Computed values

| Formula | Space group | System | Method | Remark | Calculated band gap [eV] | experimental value |
|---|---|---|---|---|---|---|
| C5H6N2O5 | P-1 | - | HSE06+D3(BJ) | - | 3.80 | - |
| Ru7Pd | Im-3m | - | PBEsol+DMFT | - | 0.00 | - |
| NbAuBi | I4/mmm | - | DFT (r2SCAN) | - | 0.00 | - |
| Pm2Zr2O7 | Ama2 | - | hybrid DFT (HSE06) | 4f levels left out | 5.42 | - |
| Li2Ta4O11 | R-3c | - | hybrid DFT (HSE06) | - | 5.02 | - |
| rock salt TaC | Fm-3m | -3.6% equibiaxial strain in (111), other strain components zero | hybrid DFT (HSE06) | - | 0.00 | - |
| Zn3AuInO5 | P3m1 | - | hybrid DFT (HSE06) | - | 1.20 | - |
| ZnInAsSe | R3m | - | hybrid DFT (HSE06) | - | 1.03 | - |
| tetradymite-type Sb2Te2Se | R-3m | - | PBE0 | - | 1.10 | band gap 0.34 eV (296 K, optical transmission) |
| K2Y2TeS6 | C2/m | - | hybrid DFT (HSE06) | - | 3.06 | - |
| Cr3B4 | Immm | - | DFT-PBEsol | - | 0.00 | band gap 0 eV (metallic, no gap) |
| RhIrZnGe | F-43m | - | hybrid DFT (HSE06) | - | 0.00 | - |